Calculated properties

Within PBEsol, Mg₂BN₂Cl (space group C2/c, No. 15) (remark: without LO-TO splitting) is found to have a highest zone-center phonon frequency of 1739 cm-1.

Within r2SCAN+rVV10, a (211)-oriented In₄S surface (space group I4/m, No. 87) is found to have a surface energy of 0.4 J/m2.

Ba2ZnV2O8 (space group P21/c) was studied in r2SCAN+rVV10, where its computed least direct gap equals 3.92 eV.

Within r2SCAN+U, Bi₂MoSbO₈ (space group Cmmm, No. 65) is found to have an electron density of states mass of 1.7 m_e, an effective density of conduction states at 300 K of 5.7e+19 per cm³, a distance to the next conduction band of its spin of 0.18 eV, a hole mass of 0.69 m_e, a hole density of states mass of 1.5 m_e and an effective density of valence states at 300 K of 4.6e+19 per cm³.

LaMn2PN (space group Cmcm) was studied in r2SCAN, where its field gradient Vzz (La) equals 10.2 ×10²¹ V/m², its field gradient's asymmetry (La) equals 0.39, its quadrupole coupling size (La) equals 50.7 MHz, its highest NQR line (La) equals 10.7 MHz, its field gradient Vzz (Mn) equals -5.12 ×10²¹ V/m² and its field gradient's asymmetry (Mn) equals 0.04.

Within r2SCAN + spin-orbit coupling, MgCrRu₂ (space group P4/mmm, No. 123) is found to have an orbital moments (spins along c, Cr) of 0.008 μB.

triclinic CuWO4 (space group P-1) was studied in r2SCAN, where its highest mode slope equals 1.6 cm-1/GPa, its highest mode Gruneisen parameter equals 0.15 and its bulk modulus equals 87 GPa. Experiment gives CuWO4 (P-1) a bulk modulus of 139 GPa.

Within r2SCAN+rVV10, Ba2MnGaSe5 (space group Cmc21) is found to have a volume of 27 Å³/atom.

Within r2SCAN, Sc4AgGa3 (space group P4/mmm) is found to have a unscreened plasma energy of free electrons of 2.93 eV, a lowest plasmon of 13.69 eV, a plasmonic quality −ε1/ε2 at 633 nm of 0.06, a sunlight absorbed by an opaque piece of 46 %, a daylight through a 10 nm film of 25 % and a width of hyperbolic range of 0.00 eV.

Within r2SCAN+rVV10, Pd (111)/La₂SiO₅ (100) (remark: this method failed a lab check: a work of adhesion's change between two substrates) is found to have a work of separation of 1.14 J/m², a work of adhesion (at most twice the metal's surface energy) of 1.14 J/m² and a contact angle of 114 degrees.

Within PBEsol, NaLi7O4 (space group Imm2) is found to have a formation energy of -1.7 eV/atom.

C49 titanium disilicide (space group Cmcm, No. 63) was studied in PBEsol, where its formation energy equals -0.7 eV/atom. In the lab, TiSi2 (Fddd) shows a formation enthalpy of -171 kJ/mol (solute-solvent drop calorimetry).